DFT results

Compound; Space group; Case; Method; Remark; Conduction-band effective mass [m_e]; observed
Tl2BiAsTe4; P2/m; -; r²SCAN; -; 0.11; -
orthorhombic NaCaClBr2; #63; -; HSE; -; 0.35; -
tetragonal InGa2Al2P5; #119; -; r²SCAN; -; 0.31; -
monoclinic Cs3Rb2Br5; #12; -; r2SCAN+rVV10; -; 0.39; -
CaCrO2Br; C2/m; -; r2SCAN+U; -; 4.30; -
rhombohedral Na3PdRh3S8; #166; -; r²SCAN; -; 0.53; -
triclinic C17H16N2S3; #2; -; r2SCAN+rVV10; -; 3.50; -
Mg2Be3Se4Te; Imm2; -; GGA-PBEsol; -; 0.42; -
Ni2Pd3O8; C2/m; -; r2SCAN+U; -; 1.40; -
monoclinic C5FeS5; #15; -; r2SCAN+rVV10; -; 2.96; -
MgTi2O5; Cmc21; -; r²SCAN; -; 2.30; -
orthorhombic AmICl; #62; -; r2SCAN+rVV10; -; 0.51; -
monoclinic GaB3NPAs2; #8; -; PBEsol+D3(BJ); -; 0.50; -
cubic CaCu3Fe2Sb2O12; #201; -; r2SCAN+U; -; 17.00; -
monoclinic Na(NH3)I; #11; -; r2SCAN+rVV10; -; 0.35; -
triclinic Mg3ZnTi2Si2O12; #1; -; r²SCAN; doubtful; 3.65; -
C12H8Cl2O9Pb2S2; P-1; -; r2SCAN+rVV10; -; 4.70; -
tetragonal MnAlSi; #129; -; HSE06 with spin-orbit coupling where it matters, over all directions; -; 1.51; -
orthorhombic Na2BaOS; #63; -; r²SCAN; -; 0.45; -
Na3LaY2Te6; C2/m; -; r2SCAN+rVV10; -; 0.50; -
cubic perovskite yttrium monoaluminate; #221; -; TASK; -; 0.50; -
CuAu-ordered InGaP2; #115; -; r²SCAN; -; 0.12; InGaP2 (alloy, F-43m): electron mass = 0.092 m_e (film, optically detected cyclotron resonance)
ZnGa2ZrN4; I-4; -; GGA-PBEsol; -; 0.40; -
rhombohedral PbZnTe2; #160; +1% isotropic strain within the (0001) plane; rSCAN; -; 0.18; -
tetragonal K2SrV4O12; #125; -; r²SCAN; -; 13.00; -
K(O2)F2; C2/m; -; r2SCAN+rVV10; -; 10.00; -
monoclinic CsTiSnCl6; #5; -; r2SCAN+U+rVV10; -; 10.00; -
monoclinic MnAlF5; #15; -; r2SCAN+U; -; 0.59; -
triclinic C6H4F4Br2P2; #2; -; rVV10; -; 2.56; -
La2NICl2; C2/m; -; r2SCAN+rVV10; -; 3.90; -
monoclinic K3NaC4N4; #6; -; GGA-PBEsol; -; 1.82; -
AcZnTaO5; C2/c; -; r²SCAN; -; 1.10; -